Ag2Cl6Ti (No. 148); r2SCAN; mean atomic volume: 23.6 Å³/atom
As2Ca2Ge (No. 36); PBEsol; mean atomic volume: 23.7 Å³/atom
Nb3GaC2 (P63/mmc); PBEsol; mean atomic volume: 13.1 Å³/atom
Cu5Pd2 (No. 12); SOGGA; mean atomic volume: 12.2 Å³/atom
BiGa5Ge2 (No. 14); r2SCAN; mean atomic volume: 23.7 Å³/atom
AlAsCuO5 (No. 14); r2SCAN; mean atomic volume: 13.0 Å³/atom [experiment: volume = 12.97 Å³/atom (diffraction)]
AuNaS2 (No. 127); BEEF-vdW; mean atomic volume: 22.1 Å³/atom
Mn3Pd12Bi (P4/mmm); r2SCAN; mean atomic volume: 15.4 Å³/atom